Computed values

MGGAC run on CsSbO2 (C2/c, #15), on the lattice of RbSbO2 finished: calculated band gap = 2.96 eV
DFT-r2SCAN run on Sc2V2C3 (P4/mmm, #123) finished: calculated band gap = 0.00 eV
evGW0@r2SCAN run on SrAlSiH (11-20) (P3m1, #156), 4.2 Å film finished: calculated band gap = 2.05 eV; vs lab value: bulk SrAlSiH (P3m1): band gap 0.63 eV (powder, optical absorption)
DFT-r2SCAN run on LiTi3Co8Si4 (Pm-3m) finished: calculated band gap = 0.00 eV
DFT-HSE06 run on Ti3Cu4Ge4 (Immm, #71) finished: calculated band gap = 0.00 eV
r2SCAN+rVV10 run on Sn2TaS2 (P63/mmc, #194) finished: calculated band gap = 0.00 eV
DFT-HSE06 run on NaCaBr3 (R-3, #148) finished: calculated band gap = 5.86 eV
DFT-HSE06 run on Ba2SrAg (R3m, #160) finished: calculated band gap = 0.00 eV
OFR2 run on Co2Pd2Ni3 (Cm, #8), +4.5% shear strain between [010] and [100] finished: calculated band gap = 0.00 eV
DFT-r2SCAN run on InAlN2 (P3m1, #156), +1% biaxial strain in the (11-20) plane, other dimensions held finished: calculated band gap = 1.26 eV; vs lab value: Al0.5In0.5N (alloy, wurtzite, P63mc): optical gap 2.56 eV (film, sputtered on sapphire, degenerate n-type 10^20-10^21 cm-3, Burstein-Moss shifted)
r2SCAN+rVV10 run on C20H32Cl2MnN4O12 (P-1, #2) finished: calculated band gap = 0.85 eV
DFT-HSE06 run on MoSeS (P63/mmc, #194), statistically disordered mixed crystal finished: calculated band gap = 1.45 eV; vs lab value: MoSeS (P3m1): optical gap 1.68 eV (film, 1 layer, photoluminescence)